Calculated properties

Crystal & Symmetry & Case & Functional & Result & measured \\
\hline
orthorhombic B2 Ru1 Tm1 & No. 62 & - & r²SCAN & worst-axis resistivity scaling figure of merit ρ$_0$ × λ 23.4 ×10⁻¹⁶ Ω m² & - \\
α-GaN & - & temperature: 300 & r²SCAN & maximum directional lattice thermal conductivity at 300 K from the Boltzmann transport equation with r2SCAN 232.22 W m⁻¹ K⁻¹; isotopically pure average lattice thermal conductivity at 300 K (r2SCAN, BTE) 314.73 W m⁻¹ K⁻¹; 4ph scattering rate Γ$_{4ph}$ normalised by the total rate for heat-carrying modes at 300 K (BTE with r2SCAN force constants) 6.0 %; Λ$_{50}$ at 300 K (phonon BTE, r2SCAN) 356.7 nm; a-axis lattice thermal conductivity at 300 K (r2SCAN, phonon BTE) 229.64 W m⁻¹ K⁻¹; r2SCAN lattice thermal conductivity κ$_L$ in the b direction at 300 K from the phonon Boltzmann equation 229.64 W m⁻¹ K⁻¹ & thermal conductivity 2 W/(cm K), or 200 W/(m K) (single crystal, 1e+18 carriers per cm³, in the basal plane, 298 K, n-type, laser flash) \\
cubic Ir1 Rh1 Y2 & No. 225 & - & r2SCAN+D3(BJ)-ATM & V/N 19.7 Å^3/atom & - \\
Y3Pt2AuZn3 & P-62m & (10-10) surface, 12.6 Å film & GGA-PBEsol & surface energy 1.63 J/m2 & - \\
Y2FeIr2 & Immm & - & r2SCAN + SOC & MAE per unit volume 3.41 MJ/m³; magnetocrystalline anisotropy energy 2.1 meV per magnetic atom & - \\
rhombohedral Na2 O8 Pb1 Se2 & No. 166 & - & r2SCAN + SOC & valence-band spin-splitting energy 0.00 meV; linear-in-k valence-band spin-splitting parameter 0.00 eV Å; conduction-band spin splitting 0.00 meV; linear spin-splitting coefficient of the conduction band 0.00 eV Å & - \\
monoclinic Ba6 S2 Se3 Te1 & No. 12 & - & r2SCAN+rVV10 & compression modulus 40 GPa & - \\
tetragonal In6 Pt4 Sr1 & No. 121 & - & r²SCAN & CIELAB lightness 79; CIELAB red-green coordinate a* -4; CIELAB b* -4; CIELAB chroma 6 & - \\
MgTa2Ir3Sb3 & Cc & C on Sb's site, site 4a at 0.25 0.25 0.26, in the growth that favours it most & r2SCAN with HSE06 band edges & energy of defect formation with the Fermi level at the gap centre 5.36 eV & - \\
cubic Ag1 Mg1 Pd1 Sn1 & No. 216 & - & r²SCAN & ΔE$_f$ -0.37 eV/atom & - \\
CuInTe2 & I-42d & -0.5% biaxial strain in the (110) plane & PET-OMAD-S (machine-learned potential) & V/N 29.6 Å^3/atom & unstrained CuInTe2 (I-42d): volume 29.33 Å³/atom (diffraction) \\
monoclinic S2 Se2 Sn1 W1 & No. 8 & isolated sheet, 1-layer-thick film & r2SCAN+rVV10 & cleaving energy 0.34 J/m2 & - \\
cubic Au1 Sn1 V6 & No. 200 & - & r²SCAN & log-log slope of magnetic moment versus volume 2.77; bulk modulus of elasticity 132 GPa & - \\
monoclinic As1 Pd8 Si2 & No. 12 & - & r²SCAN & elastic constant C$_{44}$ 71.6 GPa; elastic constant C$_{55}$ 30.3 GPa; elastic constant C$_{66}$ 60.3 GPa; elastic constant C$_{15}$ -16.7 GPa; elastic constant C$_{25}$ 5.2 GPa; elastic constant C$_{35}$ 3.3 GPa & - \\
ZnO & P63mc & Hf migration by the interstitial mechanism, wurtzite, charge +4 & HSE & E$_m$ in the (0 0 1) plane 1.94 eV & - \\
orthorhombic ordered In$_{0.8}$Ga$_{0.2}$P$_{0.2}$As$_{0.8}$ & No. 44 & ε = -2.4% along [010], all other strain components zero & GGA-PBEsol & elastic strain energy 5.133 meV per atom; uniaxial stress (tension positive) -2.654 GPa & - \\